First-principles data

1. Y2SiS5 (space group P2_1/c): r²SCAN incompressibility 69 GPa
2. BaCr2Se4 (space group Pmmn): r2SCAN+rVV10 incompressibility 53 GPa
3. Nb2NiSe6 (space group P-3m1): r2SCAN+rVV10 incompressibility 46 GPa
4. BaWO4 (space group I4_1/amd): vdW-DF2 incompressibility 54 GPa [observed: BaWO4 (I41/a): bulk modulus = 57 GPa]
5. Zr4Rh7Sn6 (space group Im-3m): r²SCAN incompressibility 162 GPa
6. BaPt4Ge12 (space group Im-3): r²SCAN incompressibility 109 GPa
7. FeSb2 (space group Pnnm): r²SCAN incompressibility 82 GPa [observed: bulk modulus = 84 GPa (orthorhombic marcasite-type, high-pressure compression experiment)]
8. Ni2Ga2Al (space group P-3m1): r²SCAN incompressibility 145 GPa
9. Ti2Ru3Sb2 (space group R3m): r²SCAN incompressibility 193 GPa
10. WMoCr2 (space group P4/mmm): r²SCAN incompressibility 262 GPa
11. YPdAuIn (space group F-43m): r²SCAN incompressibility 107 GPa
12. Mg7Si4O14(OH)2 (space group C2): PET-MAD, Reuss's bound at 300 K, on a structure that the potential relaxed and DFT didn't incompressibility 131 GPa [observed: Mg1.75SiH0.5O4 (alloy, wadsleyite, Imma): bulk modulus = 153 GPa (single crystal, hydrous; K0' fixed at 4, single-crystal X-ray diffraction)]
13. Ti3SiC2 MAX phase: PET-OMAD, Reuss's bound at 300 K, on a structure that the potential relaxed and DFT didn't incompressibility 176 GPa [observed: bulk modulus = 206 GPa (diamond-anvil cell XRD)]
14. Au3Ag4 (space group Immm): SevenNet-l3i5 (machine-learned potential) incompressibility 111 GPa
15. CaAu8Al4 (space group I4/mmm): r²SCAN incompressibility 112 GPa
16. BaPd2In (space group R-3m): r²SCAN incompressibility 53 GPa